At the r2SCAN+rVV10, from the elastic constants level, CsPo2Tl in I4/mcm, #140 shows a longitudinal sound speed of a polycrystal of 1.93 km/s, a shear sound speed of a polycrystal of 1.05 km/s and a Debye temperature from the elastic constants of 100 K.

According to HSE06@PBE, wurtzite SZn in P63mc, #186 ([0001] axis strained uniaxially by +2.4%) has a calculated band gap of 3.3 eV. In the lab, unstrained SZn (2H, P63mc) shows a band gap of 3.91 eV (2 K, gap at Gamma).

According to PET-OMAD-S (machine-learned potential), C16 Al2Cu (at p = 6 GPa) has a shear modulus (Hill average) of 42.32 GPa, a Young's modulus (Hill average) of 114.5 GPa, an elastic constant C11 of 183.8 GPa, an elastic constant C12 of 104.7 GPa, an elastic constant C13 of 98.04 GPa and an elastic constant C33 of 196.2 GPa. As measured, Al2Cu (I4/mcm) at ambient pressure has a shear modulus of 41.4 GPa (4.2 K, ultrasonic pulse-echo). As measured, Al2Cu (body-centred tetragonal, I4/mcm) at ambient pressure has a Young's modulus of 105 GPa.

According to r2SCAN+rVV10, KP2S6Sb in P212121, #19 has a calculated least direct gap of 2.68 eV. Measurements on KP2S6Sb (P21) find an optical gap of 2.9 eV (give or take 0.1, at room temperature, by diffuse reflectance, on a powder).

At the DFT-PBE level, C2HfTi in R-3m, #166 shows a density of 9.12 g/cm³, an energy above competing phases of 46 meV/atom, a cohesive energy of 7.68 eV/atom and a states at Fermi level of 0.14 per eV per atom.

At the DFT-PBEsol level, GeScSi in Cmcm, #63 (wavelength: 633, thickness: 10) shows a mean absorption of a small sphere in water from 700 to 1350 nm of 4.6 μm² per μm³ and a mean ε2 of the transitions between bands from 800 to 2500 nm of 40.1.

At the DFT-r2SCAN level, NaO8S2Sc in C2/m, #12 shows an electronic permittivity by r2SCAN of 2.61.

At the DFT-PBEsol level, BInP2 in P-4m2, #115 (remark: doubtful: the gap is so narrow that the bands may be crossed or inverted) shows a calculated smallest direct gap of 0.398 eV.

At the r2SCANh level, NaS7SiY3 in P63, #173 shows a volume of 20 Å³/atom. Experimentally, it has a volume of 19.64 Å³/atom (diffraction).

According to DFT-PBEsol, Hf2CP in P63/mmc has a magnetic moment of 0.0 μB/atom.

According to DFT-PBEsol, rock-salt NaBr in Fm-3m has a hole mass (harmonic mean over directions) of 0.948 m_e.

At the DFT-r2SCAN level, Fe2LiNbO6 in Fdd2, #43 shows a density of 4.72 g/cm³, an energy above competing phases of 121 meV/atom and a cohesive energy of 5.56 eV/atom.

According to DFT-PBEsol, a rock-salt MgSe(110) slab (d_slab = 5.8 Å) (remark: doubtful: the gap is so narrow that the bands may be crossed or inverted) has a calculated band gap of 0.1 eV. Experimentally, bulk MgSe (zincblende, F-43m) has a band gap of 4.0 eV.

At the DFT-PBEsol level, B2 HfOs shows a volume of 17 Å³/atom. As measured, it has a volume of 16.99 Å³/atom (diffraction).

According to DFT-r2SCAN, Ca3Mg3Sb4 in R3m, #160 has a density of 3.83 g/cm³ and a cohesive energy of 3.07 eV/atom.

According to DFT-r2SCAN, Zr2SnGeTe2 in I4/mmm has a volume of 23 Å³/atom.

According to r2SCAN+D4, LuSeCl in Pbcn has a volume of 31 Å³/atom.

According to r2SCAN+rVV10, Li2PtSb2 in I41/amd, #141 has a volume of 19 Å³/atom.

At the derived from perturbation theory for the dielectric response (r2SCAN) level, HMoO3 in P1, #1 shows a birefringence within the layers of 0.312.

According to DFT-HSE06, diamond cubic Si (at p = 3 GPa) has a calculated smallest direct gap of 3.335 eV. Measurements on Si (Fd-3m) at ambient pressure find a smallest direct gap of 3.4 eV (298 K, at Γ).

According to DFT-r2SCAN, BCaHO3 in P21, #4 has a magnetic moment of 0.0 μB/atom.

According to DFT-r2SCAN, AuPRa2 in R-3m, #166 has a formation energy of -0.9 eV/atom.

At the DFT-PBEsol level, C3Ti2Zr in I4/mmm, #139 (in the Ti2VC3 lattice) shows a resistivity at 300 K of 10 μΩ cm.

At the PET-OMat-S+D3(BJ) (machine-learned potential) level, a free-standing 2D crystal of BiSbSeTe2 in C2/m, #12 (2 layers thick) shows a cleavage energy of 0.4 J/m2.